Values from experiment

formula, source, band gap [eV]
"Cs2AgBiBr2.64I3.36 (Fm-3m, optical absorption)", experimental, 2.08